Simulation summary

| compound | space group | case | functional | remark | result | experimental value |
|---|---|---|---|---|---|---|
| tetragonal CdP2 | - | - | PBEsol | - | lowest optical phonon frequency at Γ (imaginary shown as negative) 38.85 1/cm; average electronic part of the relative permittivity 10.20; n∞ (orientational average) 3.193 | refractive index 3.422 (single crystal, at 632.8 nm, in the basal plane, 293 K); CdP2 (tetragonal): electronic permittivity 8.1 (single crystal, in the basal plane, 300 K, infrared reflectivity oscillator fit) |
| Al4CdAs4Se | R3m, no. 160 | - | r2SCAN | - | mean Bader charge on cadmium atoms 0.72 e; mean Bader charge on aluminum atoms 2.08 e; mean Bader charge on arsenic atoms -1.99 e; mean Bader charge on selenium atoms -1.09 e | - |
| thallium rhodium uranium selenide Tl2Rh2USe6 | C2/m, no. 12 | - | r2SCAN+rVV10 | - | ΔEf -0.76 eV/atom | - |
| Na5EuTaAs4 | Cc | - | r2SCAN+rVV10 | - | number of electrons in occupied 5d states per Eu atom 1.5; number of electrons in occupied 4f states per Eu atom 6.9; Eu 4f-band center vs. VBM (occupied states) -0.11 eV; number of electrons in occupied 5d states per Ta atom 3.9; number of electrons in occupied 4s states per As atom 1.6; As 4s-band center vs. VBM (occupied states) -10.57 eV | - |
| Y2Ru2Sn2C | C2/m | - | r2SCAN | - | imaginary part of the interband dielectric function at 0.5 eV 38; imaginary part of the interband dielectric function at 0.75 eV 32; imaginary part of the interband dielectric function at 1 eV 26; imaginary part of the interband dielectric function at 1.25 eV 18; imaginary part of the interband dielectric function at 1.5 eV 16; imaginary part of the interband dielectric function at 2 eV 14 | - |
| Sb2AsS2 | C2/m, no. 12 | - | r2SCAN+rVV10 | has imaginary modes; without LO-TO splitting | maximum zone-center phonon frequency (no LO-TO splitting) 328 1/cm | - |
| ZrCoNiIn intermetallic | F-43m, no. 216 | - | r2SCAN | - | lightness (L*) 74; a* coordinate in CIELAB color space 13; CIELAB yellow-blue coordinate b* 7; chroma C* 15 | - |
| Hf3Zr3IrSb2 | P-62m | - | r2SCAN | - | magnitude of the Zr quadrupole coupling constant 25.6 MHz; highest NQR transition frequency for Zr 7.11 MHz; antimony electric field gradient (Vzz) -0.72 ×10²¹ V/m²; Sb quadrupolar asymmetry parameter ηQ 0.00; magnitude of the Sb quadrupole coupling constant 9.41 MHz; highest NQR transition frequency for Sb 2.82 MHz | - |
| rubidium rhodium fluoride Rb2RhF8 | C2/m, no. 12 | - | HSE06 | - | calculated band gap 2.12 eV | - |
| iridium tin selenide IrSnSe4 | P2/m, no. 10 | - | rev-vdW-DF2 | - | Debye temperature from elastic wave velocities 229.0 K | - |
| In0.3125Al0.6875N/In0.125Al0.875N on GaN(0001) | - | - | HSE06 with spin–orbit coupling | - | band offset CBM(In0.125Al0.875N) − CBM(In0.3125Al0.6875N) 0.887 eV; calculated band gap Eg of In0.3125Al0.6875N 2.908 eV; calculated band gap Eg of In0.125Al0.875N 4.338 eV | - |
| Lu2WO6 | P212121 | Nb on W's site | r2SCAN with HSE06 band edges | - | acceptor ionization energy (0/-) 1.27 eV; (0/-) thermodynamic transition level below the conduction band edge 3.70 eV | - |
| Bi2OS2 | C2/m, no. 12 | - | r2SCAN shifted to the HSE06 gap with spin–orbit coupling | - | long-wavelength index of refraction 3.05; optical dielectric constant 9.29; index of refraction at 589 nm 3.54; birefringence Δn at long wavelengths 0.238; birefringence Δn at 589 nm 0.448; direct optical absorption onset E_onset at 1 μm⁻¹ 1.73 eV | - |
| manganese titanium oxide MnTi2O4 | P41, no. 76 | double counting: following, bands: pbesol, kelvin: 600 | PBEsol+DMFT at 600 K, paramagnetic | - | DMFT band gap in the paramagnetic phase 0.0 eV; max. long-lived local moment mz (DMFT, PM phase) 4.81 μ_B | - |
| CaLaCuS3 | Pnma | - | r2SCAN with spin–orbit coupling | - | electronic band gap at the r2SCAN+SOC level 1.33 eV | - |
| MoRhPd intermetallic | I4mm, no. 107 | - | r2SCAN | - | plasma energy ħω_p 6.38 eV; vF,rms 5.00 ×10⁵ m/s; λ × ρ0 6.84 ×10⁻¹⁶ Ω m²; ħω_p,min 4.46 eV; max. plasma freq. 7.15 eV; ρλ product along the best axis 5.52 ×10⁻¹⁶ Ω m² | - |
| barium tungsten oxide BaW2O6 | C2/m, no. 12 | at 300 K | r2SCAN+U | - | cutoff frequency for 50% of the phonon heat transport in 100 nm grains 59 1/cm; cutoff frequency for 90% of the phonon heat transport in 100 nm grains 265 1/cm | - |
| BaCaSn | Pnma | temperature: 300, bands: hse06, carriers: electrons, doping: 19 | perturbation theory (r2SCAN) | - | high-frequency dielectric constant ε∞ used in the AMSET calculation 14.2 | - |
| hafnium zinc nitride Hf2ZnN | R-3m, no. 166 | -2.4% biaxial strain in the (0001) plane | HSE06 | - | cell volume per atom 15.2 Å³/atom | - |
| rubidium plutonium fluoride Rb2PuF6 | P-3m1, no. 164 | - | r2SCAN+U | - | rubidium electric field gradient (Vzz) -3.68 ×10²¹ V/m²; Rb quadrupolar asymmetry parameter ηQ 0.04; magnitude of the Rb quadrupole coupling constant 11.9 MHz; highest NQR transition frequency for Rb 5.95 MHz; fluorine electric field gradient (Vzz) 3.60 ×10²¹ V/m²; F quadrupolar asymmetry parameter ηQ 0.18 | - |
| V8Cr2Mn intermetallic | C2/m, no. 12 | - | r2SCAN | - | DOS(EF) 1.05 per eV per atom | - |
| KAgO | I4/mmm | Nd on Ag's site, in the growth that favours it most | r2SCAN with HSE06 band edges | further charges may be stable | E_form (EF at midgap) 4.80 eV | - |
| calcium nickel silicide Ca3Ni3Si2 | Pnma, no. 62 | - | PBEsol | - | λ 0.27; proportion of the total e-ph coupling strength λ carried by the three lowest-lying branches 5 %; superconducting critical temperature Tc 0.00 K; superconducting critical temperature Tc (anisotropic calculation) 0.00 K; electronic specific heat coefficient γ including electron-phonon enhancement 15 mJ/(K² mol of formula units); sum of the spin-up and spin-down DOS at the Fermi energy 0.63 per eV per atom | - |
| calcium hafnium titanium oxide Ca2HfTiO6 | P21/c, no. 14 | holes | HSE06 with spin–orbit coupling | - | thermoelectric power at 300 K and a carrier density of 1e+18 cm⁻³ 593 uV/K; thermoelectric power at 300 K and a carrier density of 1e+19 cm⁻³ 397 uV/K; thermoelectric power at 300 K and a carrier density of 1e+20 cm⁻³ 220 uV/K; thermoelectric power at 300 K and a carrier density of 1e+21 cm⁻³ 105 uV/K | - |
| InGaAs2(112) [zincblende (110)] on strontium nitride bromide (10-14) | - | - | r2SCAN+rVV10 with HSE06 band edges | - | band offset VBM(InGaAs2) − VBM(Sr2NBr) 0.71 eV; band offset CBM(InGaAs2) − CBM(Sr2NBr) -1.61 eV | - |
| calcium scandium molybdenum oxide CaScMo2O8 | I-4, no. 82 | - | r2SCAN+U | - | distance between the nearest molybdenum and oxygen atoms 1.78 Å; distance between the nearest scandium and oxygen atoms 2.17 Å; distance between the nearest calcium and oxygen atoms 2.35 Å | - |
| manganese scandium protactinium oxide MnScPaO6 | P312, no. 149 | - | r2SCAN+U shifted to the HSE06 gap | - | index of refraction at 589 nm for light polarized perpendicular to the c-axis 2.37; refractive index at 589 nm for light polarized along c 2.36 | - |
| CaTeO4 | P2/c, no. 13 | - | r2SCAN | - | calcium electric field gradient (Vzz) -2.96 ×10²¹ V/m²; Ca quadrupolar asymmetry parameter ηQ 0.77; magnitude of the Ca quadrupole coupling constant 2.92 MHz; highest NQR transition frequency for Ca 0.587 MHz; tellurium electric field gradient (Vzz) 13.1 ×10²¹ V/m²; Te quadrupolar asymmetry parameter ηQ 0.86 | - |
| calcium copper oxide CaCuO2 | Cmmm, no. 65 | (111) surface plane, terminated by O over O and CaCu, from the bulk band edges | r2SCAN | - | surface ionization potential 5.32 eV | - |
| BiCaS2Br | C2/m, no. 12 | +3% biaxial strain in the (010) plane | WC | - | cell volume per atom 27.8 Å³/atom | - |
| ZrTiS4 | P-3m1 | - | HSE06+D3 | - | calculated band gap 0.77 eV | - |
| Sc2NiZn16 | R3m | - | r2SCAN | - | mean Bader charge on scandium atoms 1.54 e; mean Bader charge on nickel atoms -0.40 e; mean Bader charge on zinc atoms -0.17 e | - |